r2SCAN run on PtSbAs (P213) (remark: without LO-TO splitting) finished: highest phonon wavenumber at q = 0 (without LO–TO splitting) = 245 1/cm
r2SCAN run on Ba3Sc4O9 (R-3) (remark: without LO-TO splitting) finished: highest phonon wavenumber at q = 0 (without LO–TO splitting) = 724 1/cm
r2SCAN run on calcium copper ruthenate (Im3̄) (remark: without LO-TO splitting) finished: highest phonon wavenumber at q = 0 (without LO–TO splitting) = 605 1/cm
PBEsol run on Zr5Zn (P-62m), +0.75% shear strain between [1-100] and [11-20] (remark: without LO-TO splitting) finished: highest phonon wavenumber at q = 0 (without LO–TO splitting) = 190 1/cm
PET-OMAD-S (machine-learned potential) run on Zr₃Co (Cmcm), under +1.5% shear between [010] and [001] (remark: without LO-TO splitting) finished: highest phonon wavenumber at q = 0 (without LO–TO splitting) = 212 1/cm
PBEsol run on Tl₂SeCl₂Br₄ (I4/m) (remark: without LO-TO splitting) finished: highest phonon wavenumber at q = 0 (without LO–TO splitting) = 264 1/cm
r2SCAN run on chalcopyrite beryllium silicon nitride (remark: without LO-TO splitting) finished: highest phonon wavenumber at q = 0 (without LO–TO splitting) = 902 1/cm
PBEsol run on YCuGa5 (P4/mmm) (remark: without LO-TO splitting) finished: highest phonon wavenumber at q = 0 (without LO–TO splitting) = 228 1/cm
PBEsol run on NiAlSn (F-43m) (remark: without LO-TO splitting) finished: highest phonon wavenumber at q = 0 (without LO–TO splitting) = 248 1/cm
r2SCAN run on Cu₂SnF₈ (C2/m) (remark: without LO-TO splitting) finished: highest phonon wavenumber at q = 0 (without LO–TO splitting) = 608 1/cm
SevenNet-l3i5 (machine-learned potential) run on Sr₃Ni₂O₅ (Cmmm) (remark: doubtful: it relaxed to a cell whose proportions differ from the given one's by over 8%; without LO-TO splitting) finished: highest phonon wavenumber at q = 0 (without LO–TO splitting) = 428 1/cm
MACE-MPA-0 (machine-learned potential) run on BaPd₂Sn₂ (C2/m), under uniaxial strain of +1.6% in the [100] direction (remark: without LO-TO splitting) finished: highest phonon wavenumber at q = 0 (without LO–TO splitting) = 163 1/cm
r2SCAN run on Ga2AlNAs2 (I-4m2) (remark: without LO-TO splitting) finished: highest phonon wavenumber at q = 0 (without LO–TO splitting) = 473 1/cm
r2SCAN run on Li₂MgBr₄ (Cmmm) (remark: without LO-TO splitting) finished: highest phonon wavenumber at q = 0 (without LO–TO splitting) = 339 1/cm
EAM (force field) run on PtAu₅ (Cmmm), (100)-plane biaxial strain: -2.4% (remark: without LO-TO splitting) finished: highest phonon wavenumber at q = 0 (without LO–TO splitting) = 134 1/cm
rVV10 run on tin selenide (P3m1), +2.4% biaxial strain parallel to (0001), zero out-of-plane strain (remark: doubtful: it relaxed to a cell whose proportions differ from the given one's by over 8%; without LO-TO splitting) finished: highest phonon wavenumber at q = 0 (without LO–TO splitting) = 160 1/cm
PBEsol run on magnesium oxide (R3m), keeping the ZnO lattice (remark: without LO-TO splitting) finished: highest phonon wavenumber at q = 0 (without LO–TO splitting) = 660 1/cm; vs measured: unstrained MgO (rocksalt, Fm-3m): highest zone-centre phonon 396 cm⁻¹ (single crystal, 300 K, infrared spectroscopic ellipsometry)
PBEsol run on MgPbSnS3 (P3m1) (remark: without LO-TO splitting) finished: highest phonon wavenumber at q = 0 (without LO–TO splitting) = 275 1/cm
PBEsol run on La₈AuZn₂ (C2/m) (remark: without LO-TO splitting) finished: highest phonon wavenumber at q = 0 (without LO–TO splitting) = 140 1/cm
r2SCAN run on Eu₂O₂Se (P3̄m1), under uniaxial strain of -3% in the [112̄0] direction, other dimensions fixed (remark: without LO-TO splitting) finished: highest phonon wavenumber at q = 0 (without LO–TO splitting) = 413 1/cm
r2SCAN run on La5Sn2O12 (C2/m) (remark: without LO-TO splitting) finished: highest phonon wavenumber at q = 0 (without LO–TO splitting) = 610 1/cm
PET-MAD-S 1.6 (machine-learned potential) run on Ta₂Al (P6̄2m) (remark: without LO-TO splitting) finished: highest phonon wavenumber at q = 0 (without LO–TO splitting) = 339 1/cm
PBEsol run on SnB₂Se₄ (I422) (remark: without LO-TO splitting) finished: highest phonon wavenumber at q = 0 (without LO–TO splitting) = 693 1/cm
PET-OMAD-S+D3(BJ) (machine-learned potential) run on AsSeCl (P3m1) (remark: without LO-TO splitting) finished: highest phonon wavenumber at q = 0 (without LO–TO splitting) = 284 1/cm
PET-MAD-S 1.6 (machine-learned potential) run on CuSiP₂ (I4̄2d) (remark: without LO-TO splitting) finished: highest phonon wavenumber at q = 0 (without LO–TO splitting) = 446 1/cm
r²SCAN+D3(BJ) run on ZrS2 (P63mc), +3% uniaxial strain along [11-20], other dimensions held (remark: without LO-TO splitting) finished: highest phonon wavenumber at q = 0 (without LO–TO splitting) = 342 1/cm; vs measured: unstrained ZrS2 (1T trigonal, P-3m1): highest zone-centre phonon 334 cm⁻¹ (300 K, micro-Raman spectroscopy)
PET-OMAD-S (machine-learned potential) run on HfVTi₂N₄ (I4/mmm) (remark: not the ground state; without LO-TO splitting) finished: highest phonon wavenumber at q = 0 (without LO–TO splitting) = 623 1/cm
r²SCANh run on SnWO4 (Ama2) (remark: without LO-TO splitting) finished: highest phonon wavenumber at q = 0 (without LO–TO splitting) = 916 1/cm; vs measured: SnWO4 (Pnna): highest zone-centre phonon 778 cm⁻¹ (powder, micro-Raman spectroscopy)
MACE-MPA-0 (machine-learned potential) run on Hg₃Mg₃Se₅Te (P3m1) (remark: without LO-TO splitting) finished: highest phonon wavenumber at q = 0 (without LO–TO splitting) = 281 1/cm
PBEsol run on ordered Hf₀.₅Ti₁.₅Si (P3̄m1) (remark: without LO-TO splitting) finished: highest phonon wavenumber at q = 0 (without LO–TO splitting) = 359 1/cm
PBEsol run on Rb₂K₂CdP₂ (R3̄m) (remark: without LO-TO splitting) finished: highest phonon wavenumber at q = 0 (without LO–TO splitting) = 341 1/cm
r2SCAN run on BaScGeF (P4/nmm), +2% biaxial strain parallel to (110), zero out-of-plane strain (remark: without LO-TO splitting) finished: highest phonon wavenumber at q = 0 (without LO–TO splitting) = 250 1/cm